Calculated properties

[r²SCAN] BaMgF4 (space group Cmc21): average volume per atom = 14.5 Å³/atom [lab value: volume 14.53 Å³/atom (250 K, diffraction)]